Computed values

Task: estimate the PBEsol on HSE06 bands with spin–orbit coupling result for ZB gallium arsenide (uniaxially strained by +3.6% along [111]).
Answer: directionally averaged electron mobility at 300 K 10720 cm²/Vs, μ_e along the stress axis at 300 K 10570 cm²/Vs, average μ_e perpendicular to the stress direction at T = 300 K 10800 cm²/Vs, one-third of the trace of the hole mobility tensor at 300 K 766.8 cm²/Vs, μ_p (∥ stress, 300 K) 211.8 cm²/Vs and 300 K mobility of holes averaged over directions perpendicular to the stress 1044 cm²/Vs
In the lab, unstrained GaAs (F-43m) shows an electron mobility of 8000 cm²/(V s) (295 K, Hall mobility) and a hole mobility of 400 cm²/(V s) (low field).